At the r2SCAN+U level, Mn1 O3 Pb1 (R3m) shows a net magnetization of 0.6 μ_B/atom.
At the r2SCAN meta-GGA level, Al1 Fe1 Sc1 (Imma) shows a Sc 3d PDOS per atom integrated over occupied states of 1.9, an occupied Sc 3d band center relative to the Fermi level of -1.61 eV, a Fe 3d PDOS per atom integrated over occupied states of 6.8, an occupied Fe 3d band center relative to the Fermi level of -2.32 eV, an Al 3p PDOS per atom integrated over occupied states of 2.7 and an occupied Al 3p band center relative to the Fermi level of -2.90 eV.
At the GGA-PBEsol level, Ta substituting for Nb in CaNb2Ir2 (I4/mmm) (1 in 10) shows a substitution energy E_sub of -0.1 eV.
According to HSE06 hybrid DFT, Au3Cu7 (C2/m) (remark: doubtful: it includes the strain energy of another functional's geometry) has a formation energy from the elements of -0.1 eV per atom.
According to r2SCAN+rVV10, Ce1 Ni1 Se3 Tl1 (P21/m) has a Tl 6s PDOS per atom integrated over occupied states of 1.9, an occupied Tl 6s band center relative to the Fermi level of -4.77 eV, a Tl 6p PDOS per atom integrated over occupied states of 0.9, a Ce 5d PDOS per atom integrated over occupied states of 2.0, a Ce 4f PDOS per atom integrated over occupied states of 1.1 and an occupied Ce 4f band center relative to the Fermi level of -0.62 eV.
According to r2SCAN meta-GGA, O4 Pb1 Zr1 (I41/a) has a volume of 12 Å³ per atom.
At the r2SCAN meta-GGA level, In1 Sc1 Zr2 (Cmcm) shows a calculated band-gap energy of 0.0 eV.
At the r2SCAN+U level, RbSrPuCl6 (P-31c) shows a Rb 4p PDOS per atom integrated over occupied states of 6.0, an occupied Rb 4p band centre relative to the VBM of -9.98 eV, a Pu 6d PDOS per atom integrated over occupied states of 1.8, a Pu 5f PDOS per atom integrated over occupied states of 5.2, an occupied Pu 5f band centre relative to the VBM of -0.55 eV and a Cl 3p PDOS per atom integrated over occupied states of 5.6.
According to r2SCAN meta-GGA, Zr3OsCu (Cmcm) has a Zr-4d N(E_F) per eV per Zr atom of 0.92, an Os-5d N(E_F) per eV per Os atom of 0.28 and a Cu-3d N(E_F) per eV per Cu atom of 0.18.
At the r2SCAN+D3(BJ)-ATM level, C3H12AlN (R3m) (at 2 GPa) shows a calculated band-gap energy of 5.9 eV.
Experimentally, Nb2 O7 Sr2 (Cmc21) has a highest zone-centre phonon of 864.9 cm⁻¹ (300 K, Raman scattering). At the SevenNet-0 (machine-learned potential) level, Nb2 O7 Sr2 (Cmc21) (remark: without LO-TO splitting) shows a maximum zone-center phonon frequency (no LO-TO splitting) of 840 cm⁻¹.
According to r2SCAN meta-GGA, Al2 Cr1 V5 (I4/mmm) has a formation energy from the elements of -0.2 eV per atom.
According to r2SCAN meta-GGA, Nb2 Zr1 (I4/mmm) has a worst-axis ρ_0λ of 10.3 ×10⁻¹⁶ Ω m².
At the r2SCAN+rVV10 level, Ag2 F8 Ir1 (C2/m) shows a Fermi-level density of states of 0.44 per eV per atom.
At the rev-vdW-DF2 level, N2 O1 (Pnma) (remark: doubtful: the differences between the cells may be largely numerical noise or rounding) shows an effective mass of electrons of 1.88 m_0.
At the MACE-MPA-0 (machine-learned potential) level, As1 Hf1 Nb1 P1 (P-6m2) shows a lowest zone-center optical phonon frequency (negative if imaginary) of 77.02 cm⁻¹.